Crystal  Space group  Case  Functional  Remark  Result  expt.
FeRhGa₂  P4/mmm  -  r2SCAN  -  unscreened Drude plasma energy 3.06 eV; smallest principal Drude plasma energy ħω_p 2.89 eV; position of the lowest plasmon resonance 18.38 eV; solar absorptance at zero transmittance 46 %; VLT (10 nm film) 24 %; hyperbolic bandwidth 0.00 eV  -
Cs₂HgZn₂Se₄  C2/m  -  r²SCAN+rVV10  -  effective hole mass parallel to b 0.30 m_0; effective mass of holes at 21° to the ab-plane normal 14 m_0; hole effective mass along [101̄] 47 m_0  -
PtSi₂  Pnnm  -  r2SCAN  -  electron-phonon coupling strength λ 0.417; electron mean free path (EMFP) at 300 K 7.567 nm  -
La₁₂Ce₄OTe₃₁  Cm  -  r2SCAN  the magnetic order is undecided  maximum local magnetic moment 1.05 Bohr magnetons; Js 0.00 T  -
YAlO2S  P4mm  -3.6% biaxial strain in the (001) plane, other dimensions held  PBE0  -  threshold energy for strong absorption (10 per micrometer) 6.274 eV; reflectance R at λ = 589 nm 11.70 %; RI at 589 nm 2.040; Im(ñ) at 589 nm 0.000; RI at 193 nm 2.822; Im(ñ) at 193 nm 0.311  -
ZnRu2O6  P321  at 300 K  r2SCAN  -  third-order anharmonic force in classically sampled thermal configurations as a percent of the harmonic force 15; percentage contribution of four-phonon processes to the scattering of heat-carrying phonons 3; off-diagonal contribution to lattice thermal conductivity in percent 7  -
Ba₃RhAu₂  Pnma  -  r2SCAN  -  Rh-site Vzz 6.62 ×10²¹ V/m²; asymmetry parameter η of the Rh EFG tensor 0.42  -
SrZnBiF  P4/nmm  +1% biaxial strain in the (001) plane  SevenNet-l3i5 (machine-learned potential)  -  volume 24.6 Å³/atom  -
AsSe₂  P1̄  -  HSE06  -  calculated minimum direct energy gap 1.68 eV  -
ScAg₅  P4/mmm  -  HISS  -  calculated VBM–CBM gap 0.00 eV  -
K₂ThI₂Br₄  I4/mmm  -  r²SCAN+rVV10  -  E_hull 55 meV per atom; cohesive energy of the solid 3.69 eV per atom; ρ 4.15 g/cm^3; energy of formation including the spin-orbit interaction -1.791 eV per atom  -
tetragonal strontium zirconium oxide  I4/mcm  valence-band holes  r²SCAN with spin–orbit coupling  -  600 K Seebeck coefficient when doped to 1e+18 carriers per cubic centimeter 845 μV/K; 600 K Seebeck coefficient when doped to 1e+19 carriers per cubic centimeter 647 μV/K; 600 K Seebeck coefficient when doped to 1e+20 carriers per cubic centimeter 449 μV/K; 600 K Seebeck coefficient when doped to 1e+21 carriers per cubic centimeter 256 μV/K  -
Hf₄CoCu  P4/mmm  -  r2SCAN  -  unscreened Drude plasma energy 3.73 eV; smallest principal Drude plasma energy ħω_p 2.94 eV; position of the lowest plasmon resonance 16.55 eV; solar absorptance at zero transmittance 43 %; VLT (10 nm film) 22 %; hyperbolic bandwidth 0.00 eV  -
Tb2Sn2O7  Fd-3m  -  r2SCAN  -  average longitudinal optical (LO) phonon energy 59 meV  -
Cr₄GeTe₈  F4̄3m  at 300 K  r²SCAN+rVV10  -  phonon frequency below which 50% of the heat is carried for a grain size of 100 nm 39 1/cm; phonon frequency below which 90% of the heat is carried for a grain size of 100 nm 80 1/cm  -
Bi2AlS4I  C2/m  +2% biaxial strain in the (001) plane  AM05  -  calculated VBM–CBM gap 1.40 eV  -
CuMgPu₂O₈  Cmmm  -  r2SCAN  -  E_hull 49 meV per atom; cohesive energy of the solid 5.27 eV per atom; ρ 8.06 g/cm^3; energy of formation including the spin-orbit interaction -2.447 eV per atom  -
SnGeTe2  R3m  N on Te's site, site 3a at 0 0 0.78, in the growth that favours it most  r²SCAN+rVV10 with HSE06 band edges  -  defect formation enthalpy with the Fermi energy at midgap 2.15 eV  -
C5H6N2O5  P-1  -  r²SCAN+rVV10  -  density of states effective mass for electrons 6.0 m_0; conduction-band effective DOS at 300 K 3.7e+20 cm⁻³; gap to the next-higher conduction band 0.34 eV; mh* 2.5 m_0; effective hole mass for density of states calculations 2.5 m_0; effective DOS Nv (T = 300 K) 9.8e+19 cm⁻³  -
Tl₄PbI₆  Pbam  -  HSE06  -  calculated VBM–CBM gap 2.81 eV  optical gap = 2.35 eV (at room temperature, from the optical absorption edge, on a crystal)
MgZnSi₂As₄  I4̄  at 600 K  r2SCAN  -  median heat-carrier MFP 100 nm; v_median of heat-carrying phonons 2.8 km s⁻¹; median τ of heat-carrying phonons 33 ps  -
LaBiV₂O₈  I4̄m2  -  r2SCAN  -  ρ 5.403 g/cm^3; ⟨dNN⟩ 1.836 Å; cell parameter a 7.389 Å; c-axis lattice parameter 6.505 Å; mean interatomic distance between bismuth and its 8 nearest neighbouring atoms 2.468 Å; mean interatomic distance between lanthanum and its 8 nearest neighbouring atoms 2.494 Å  -
Sr₆TeSe₅  C2/m  electrons as charge carriers  HSE06 with spin–orbit coupling  -  600 K Seebeck coefficient when doped to 1e+18 carriers per cubic centimeter -574 μV/K; 600 K Seebeck coefficient when doped to 1e+19 carriers per cubic centimeter -377 μV/K; 600 K Seebeck coefficient when doped to 1e+20 carriers per cubic centimeter -188 μV/K; 600 K Seebeck coefficient when doped to 1e+21 carriers per cubic centimeter -51 μV/K  -
zirconium nitride fluoride  P2₁/c  -  r2SCAN  -  mean on-site interatomic force constant (IFC) for Zr 343 N/m; mean on-site interatomic force constant (IFC) for N 281 N/m; mean on-site interatomic force constant (IFC) for F 89 N/m  -